DFT-r2SCAN predicts that monoclinic LaRhGa$_2$ [P2$_1$/m] has a field gradient Vzz (La) of 9.26 ×10²¹ V/m², a field gradient's asymmetry (La) of 0.09, a quadrupole coupling size (La) of 46.1 MHz, a highest NQR line (La) of 9.87 MHz, a field gradient Vzz (Rh) of 13.4 ×10²¹ V/m² and a field gradient's asymmetry (Rh) of 0.26.
r2SCAN+rVV10 predicts that the AlSb(100)/cubic CdSe(100) interface, fit 3 has a valence offset (film less substrate) of 0.81 eV.
DFT-r2SCAN predicts that half-Heusler MnCoTe (under uniaxial strain of +3% in the [111] direction) has a density of states within about 0.2 eV of the Fermi level of 0.441 states/eV per atom, a mean Fermi velocity of 4.498 10⁵ m/s, a spin polarisation near the Fermi level of 95.29 %, a largest spin moment on one atom of 3.874 μB, an energy relative to the unstrained cell of 6.087 meV/atom and a uniaxial stress, positive in tension of 3.844 GPa.
When LiAg3Ru2O6 (C2/m) is measured, a = 5.225, b = 9.046, c = 6.51 Å (300 K, X-ray powder diffraction, on the paper's own axes). DFT-r2SCAN gives LiAg3Ru2O6 [C2/m] a lattice constant a of 5.172 Å, a lattice constant b of 8.960 Å, a lattice constant c of 6.569 Å, a density of 7.104 g/cm³, a mean distance to the nearest neighbour of 2.030 Å and a β of the conventional cell of 105.1 °.
PET-MAD-S 1.6 (machine-learned potential) gives monoclinic Nb$_3$Ge$_5$As [C2] a shear modulus (Hill average) of 109.3 GPa, a Young's modulus (Hill average) of 258.5 GPa, a Poisson's ratio (Hill average) of 0.183, a longitudinal speed of sound in a polycrystal of 5.876 km/s, a transverse speed of sound in a polycrystal of 3.662 km/s and an elastic Debye temperature of 474.5 K.
DFT-r2SCAN predicts that LaPdAg [Pnma] has a states at the Fermi level per eV per atom of its element (La 5d) of 0.77, a states at the Fermi level per eV per atom of its element (La 4f) of 0.086, a states at the Fermi level per eV per atom of its element (Pd 4d) of 0.094 and a states at the Fermi level per eV per atom of its element (Ag 4d) of 0.031.
DFT-PBEsol predicts that tetragonal Ti$_6$ZnSn [P4/mmm] has a calculated band gap of 0.00 eV.
DFT-r2SCAN predicts that Zn$_2$SiO$_4$-II has a shear modulus of 47 GPa.
r2SCAN+rVV10 gives Ba4PdP2 [I-42d] a formation energy of -1.06 eV/atom.
r2SCAN+rVV10 gives rhombohedral SnNS$_3$ [R-3] a volume of 20.0 Å³/atom.
r2SCAN+rVV10 gives monoclinic LaBiSe$_3$ [P2$_1$/m] (temperature: 600 K) a median free path (heat carriers) of 8.3 nm, a median speed (heat carriers) of 1.6 km/s and a median lifetime (heat carriers) of 4.6 ps.
Boltzmann equation in r2SCAN, with Be's mass set to 24.3 predicts that tetragonal Mg$_2$BeSi$_3$P$_6$ [I-42d] (temperature: 300, mass of: Be, mass: 24.3) has a share of the lattice thermal conductivity that is tunnelling between modes at 300 K by the Boltzmann equation in r2SCAN, with one element's mass changed of 2.85 %, a share of the heat-carrying phonons' scattering that is by four-phonon collisions at 300 K by the Boltzmann equation in r2SCAN, with one element's mass changed of 5.7 %, a free path beyond which half of the heat is carried at 300 K by the Boltzmann equation in r2SCAN, with one element's mass changed of 151.8 nm, a lattice thermal conductivity along a at 300 K by the Boltzmann equation in r2SCAN, with one element's mass changed of 19.00 W/(m K), a lattice thermal conductivity along b at 300 K by the Boltzmann equation in r2SCAN, with one element's mass changed of 19.00 W/(m K) and a lattice thermal conductivity along c at 300 K by the Boltzmann equation in r2SCAN, with one element's mass changed of 16.86 W/(m K).
r2SCAN+rVV10 with HSE06 band edges gives a K$_{\mathrm{Cs}}$ center in cubic CsK$_2$Sb [Fm-3m] (under the most favorable growth conditions for the defect) a formation energy with Fermi level at valence band top (charge 0) of 0.01 eV.
r2SCAN with HSE06 band edges predicts that Cl on O's site in In2SnO5 [Cmcm] (site 8f at 0 0.05 0.12, in the growth that favours it most) (remark: further charges may be stable) has a formation energy with Fermi level at valence band top (charge +1) of -1.67 eV and a formation energy with Fermi level at valence band top (charge 0) of 1.22 eV.
In the lab, AgGaS2 (I-42d) shows a volume of 21.15 Å³/atom (diffraction), a density of 4.72 g/cm³ (chalcopyrite, X-ray) and a bulk modulus of 60 GPa (isothermal, static compression). DFT-r2SCAN gives chalcopyrite AgGaS$_2$ [I-42d] a volume at 300 K of 21.70 Å³/atom, a density at 300 K of 4.62 g/cm³, a static bulk modulus of 68 GPa and a bulk modulus at 0 K of 67 GPa.
HISS predicts that tetragonal AgCuAsO$_4$ [I-4] (remark: doubtful: it relaxed to a cell whose proportions differ from the given one's by over 8%) has a lowest optical phonon at the zone centre (negative if imaginary) of 73.01 cm⁻¹.
DFT-HSE06 gives trigonal Zr$_3$CNS [P-3m1] a calculated band gap of 0.00 eV.
r2SCAN with spin–orbit coupling gives p-type carriers in tetragonal AlSb [P4$_2$/mnm] (remark: The undoped crystal's own electrons and holes change the coefficient by 10 μV/K or more up to 10¹⁸ per cm³ at 900 K, and the second set's often at heavier doping and lower temperature too. Those values hang on the gap, and on giving electrons and holes the same relaxation time. r2SCAN usually makes a gap too narrow. HSE06 gives these bands a gap of 1.12 eV) a highest power factor over relaxation time (with a coefficient of at least 100 microvolt per K, 300 K) of 4.1 ×10¹⁰ W/(m K² s), a highest power factor over relaxation time (with a coefficient of at least 100 microvolt per K, 600 K) of 13 ×10¹⁰ W/(m K² s) and a highest power factor over relaxation time (with a coefficient of at least 100 microvolt per K, 900 K) of 29 ×10¹⁰ W/(m K² s).
DFT-r2SCAN gives hexagonal HfZrCSe [P6$_3$mc] a states at Fermi level with spin-orbit coupling of 0.16 per eV per atom.
DFT-r2SCAN predicts that trigonal SrMgAu$_2$Zn$_2$ [P-3m1] has a lowest optical phonon at the zone centre (negative if imaginary) of 52.68 cm⁻¹.
r2SCAN+rVV10 gives monolayer WSSe stacked on monolayer PtSe$_2$ a binding energy of 16.2 meV/Å², a spacing of 3.52 Å and an interface dipole of -0.104 eV.
DFT-PBEsol gives orthorhombic Ba$_4$Sr$_6$CoPd [Pmmm] a volume of 46.5 Å³/atom.
DFT-r2SCAN predicts that hexagonal Y$_3$Cu$_{11}$Si$_4$ [P6$_3$/mmc] has a plasma frequency of 2.43 eV, a rms Fermi velocity of 3.09 ×10⁵ m/s, a resistivity times mean free path of 28.7 ×10⁻¹⁶ Ω m², a lowest plasma frequency of 1.93 eV, a highest plasma frequency of 2.64 eV and a resistivity times mean free path along best axis of 24.9 ×10⁻¹⁶ Ω m².
a test of r2SCAN's magnetic order (no splitting calculated) gives tetragonal BaNd$_2$CuO$_5$ [P4/mbm] a mean altermagnetic splitting in HSE06 of 0.000 eV.
r2SCAN+D3(BJ) gives a 2D form of monoclinic Mg$_2$VI$_6$ [C2/m] (layer count 2) a net magnetic moment of 0.33 μB/atom.
Experiment gives ZnMoO4 (P-1) a formation enthalpy of -1139.7 kJ/mol. DFT-r2SCAN gives triclinic ZnMoO$_4$ [P-1] a formation energy of -1.98 eV/atom.
DFT-r2SCAN gives cubic TiV$_4$O$_{12}$ [P2$_1$3] a bulk modulus of 62 GPa.
DFT-PBEsol gives monoclinic PbHfSiO$_5$ [C2/c] ((100) biaxial strain, ε = -0.75%) a volume of 13.4 Å³/atom.
r2SCAN shifted to the HSE06 gap with spin–orbit coupling gives Bi3InS6 [P21/m] a calculated onset above band gap of 0.23 eV, an onset of direct absorption at 10 per μm of 2.15 eV, a direct absorption at 589 nm of 8.8 per μm and an efficiency of an ideal solar cell 0.5 μm thick by direct absorption of 24.1 %.
DFT-PBEsol gives rhombohedral NaAgN$_2$O$_6$ [R-3] a mean electronic relative permittivity of 3.157 and a long-wavelength refractive index (mean over directions) of 1.777.
dielectric-dependent PBE0 gives the Zn$_{0.6}$Ho$_{0.4}$O$_{1.2}$/GaN heterojunction (remark: a learned potential made the glass; 4f levels left out) a calculated insulator gap of 4.148 eV.
r2SCAN+rVV10 with HSE06 band edges gives the MgF$_2$(110)/Bi$_2$O$_2$Se(101) interface a valence offset (film less substrate) of -5.77 eV.